{"formula": "Os (hexagonal, P63/mmc, 2 atoms per cell, 298 K)", "source": "experimental", "cell volume V": "27.99 Å³, or 13.99 Å³ per atom"}
{"formula": "Sr2F2Fe2OS2 (tetragonal layered oxychalcogenide, I4/mmm, 18 atoms per cell, 300 K, neutron powder diffraction)", "source": "experimental", "cell volume V": "293.1 Å³, or 16.28 Å³ per atom"}
{"formula": "Sm (α, R-3m, hexagonal axes, 9 atoms per cell, 298 K)", "source": "experimental", "cell volume V": "298.9 Å³, or 33.21 Å³ per atom"}
{"formula": "CoAs2O6 (PbSb2O6 type, P-31m, 9 atoms per cell)", "source": "experimental", "cell volume V": "89.04 Å³, or 9.89 Å³ per atom"}
{"formula": "PrSI (SmSI type, R-3m, hexagonal axes, Z = 6)", "source": "experimental", "cell volume V": "608 Å³, or 33.78 Å³ per atom"}
{"formula": "C (graphite, P63/mmc, 4 atoms per cell)", "source": "experimental", "cell volume V": "35.18 Å³, or 8.80 Å³ per atom"}
{"formula": "K2ZnC4N4 (R-3c, hexagonal axes, Z = 12, diffraction)", "source": "experimental", "cell volume V": "2684 Å³, or 20.33 Å³ per atom"}
{"formula": "FeP (orthorhombic MnP-type, Pnma, Z = 4, 300 K, Pnma setting, diffraction)", "source": "experimental", "cell volume V": "93.32 Å³, or 11.66 Å³ per atom"}